{"formula": "Al1 Bi1 Cl4 Se1", "sg": "I-4", "xc": "r2SCAN+rVV10", "energy of formation [eV/atom]": -1.41}
{"formula": "lutetium hafnium tantalum oxide (LuHf2TaO8)", "sg": "P1", "xc": "r2SCAN meta-GGA", "energy of formation [eV/atom]": -3.62}
{"formula": "gamma′-V2O5", "xc": "r2SCAN meta-GGA", "energy of formation [eV/atom]": -2.46, "measured": "V2O5 (Pmmn): formation enthalpy -1556 kJ/mol, or -2.3033 eV/atom (298 K)"}
{"formula": "SnGe4Te5", "sg": "R3m", "xc": "r2SCAN+rVV10", "energy of formation [eV/atom]": -0.08}
{"formula": "thallium cobalt fluoride (TlCoF3)", "sg": "Pm-3m", "xc": "r2SCAN+U", "energy of formation [eV/atom]": -2.21}
{"formula": "KSnP", "sg": "P-3m1", "xc": "r2SCAN+rVV10", "energy of formation [eV/atom]": -0.44}
{"formula": "intermetallic ReZn", "sg": "P-6m2", "xc": "DFT (PBEsol)", "energy of formation [eV/atom]": 0.02}
{"formula": "Fe1 H2 O4 Sc1", "sg": "Fdd2", "xc": "r2SCAN meta-GGA", "energy of formation [eV/atom]": -2.09}
{"formula": "In3 P1 Se3 Sn1", "sg": "P3m1", "xc": "rev-vdW-DF2", "energy of formation [eV/atom]": -0.37}
{"formula": "B4O4F4", "sg": "I4/mmm", "xc": "r2SCAN0", "energy of formation [eV/atom]": -2.80, "measured": "B3O3F3 (phase not stated): formation enthalpy -2454 kJ/mol (298.15 K, solution calorimetry)"}
{"formula": "Sb3AsO6", "sg": "P-1", "xc": "r2SCAN+rVV10", "energy of formation [eV/atom]": -1.41}
{"formula": "calcium lanthanum manganese oxide (CaLa8Mn7O24)", "sg": "P-1", "xc": "r2SCAN+U", "energy of formation [eV/atom]": -3.05}
{"formula": "thorium iron phosphide (ThFeP)", "sg": "I41md", "xc": "r2SCAN meta-GGA", "energy of formation [eV/atom]": -0.88}
{"formula": "titanium nickel phosphide (TiNiP)", "sg": "Pnma", "xc": "DFT (PBEsol)", "energy of formation [eV/atom]": -1.18}
{"formula": "TiNb2B6", "sg": "R-3m", "xc": "r2SCAN meta-GGA", "remark": "doubtful: it includes the strain energy of another functional's geometry", "energy of formation [eV/atom]": -0.85}
{"formula": "Ni2AlSi", "sg": "P63/mmc", "xc": "r2SCAN meta-GGA", "energy of formation [eV/atom]": -0.58}
{"formula": "Cu1 N2 P1", "sg": "R-3m", "xc": "r2SCAN meta-GGA", "energy of formation [eV/atom]": -0.12}
{"formula": "SrSi2-type BaSi2", "xc": "DFT (PBE)", "energy of formation [eV/atom]": -0.37, "measured": "BaSi2 (Pnma): formation enthalpy -140 kJ/mol (powder, Knudsen effusion vapour pressures)"}
{"formula": "lutetium cobalt boride (LuCo4B)", "sg": "P6/mmm", "xc": "DFT (PBE)", "energy of formation [eV/atom]": -0.31}
{"formula": "zinc molybdenum nitride (Zn3MoN4)", "sg": "Pmn21", "xc": "r2SCAN meta-GGA", "energy of formation [eV/atom]": -0.34}
{"formula": "alpha-UO3", "sg": "P-3m1", "xc": "HSE06 hybrid DFT", "energy of formation [eV/atom]": -3.09, "measured": "UO3 (γ): formation enthalpy -1223.8 kJ/mol (298.15 K)"}
{"formula": "potassium cobalt oxide (K2CoO3)", "sg": "Cmcm", "xc": "r2SCAN+rVV10", "energy of formation [eV/atom]": -1.50}
{"formula": "beta-Si3N4", "sg": "P63/m", "case": "started as P63/m", "xc": "DFT (PBE)", "remark": "doubtful: it includes the strain energy of another functional's geometry", "energy of formation [eV/atom]": -1.09, "measured": "formation enthalpy -828 kJ/mol (powder, 298.15 K, fluorine combustion calorimetry)"}
{"formula": "NiCuZn", "sg": "Imm2", "xc": "r2SCAN meta-GGA", "energy of formation [eV/atom]": -0.11}
{"formula": "intermetallic Ca2LaMg", "sg": "P4/mmm", "xc": "r2SCAN meta-GGA", "energy of formation [eV/atom]": 0.04}
{"formula": "breithauptite (NiSb)", "sg": "P63/mmc", "xc": "DFT (PBEsol)", "energy of formation [eV/atom]": -0.31, "measured": "formation enthalpy -66.2 kJ/mol (γ)"}
{"formula": "copper iron palladium oxide (Cu3FePdO8)", "sg": "R3m", "xc": "r2SCAN meta-GGA", "energy of formation [eV/atom]": -0.73}
{"formula": "silver bismuth tin selenide (AgBiSnSe3)", "sg": "C2/m", "xc": "r2SCAN+rVV10", "energy of formation [eV/atom]": -0.35}
{"formula": "intermetallic BaCu2", "sg": "P6/mmm", "xc": "DFT (PBE)", "energy of formation [eV/atom]": -0.04}
{"formula": "Al1 B5 N3 P3", "sg": "P3m1", "xc": "rev-vdW-DF2", "energy of formation [eV/atom]": -0.02}
{"formula": "lithium aluminum nitride (Li8AlN)", "sg": "P3m1", "xc": "r2SCAN meta-GGA", "energy of formation [eV/atom]": -0.26}
{"formula": "intermetallic LiPt7", "sg": "Fm-3m", "xc": "MACE-MPA-0 (machine-learned potential)", "energy of formation [eV/atom]": -0.25}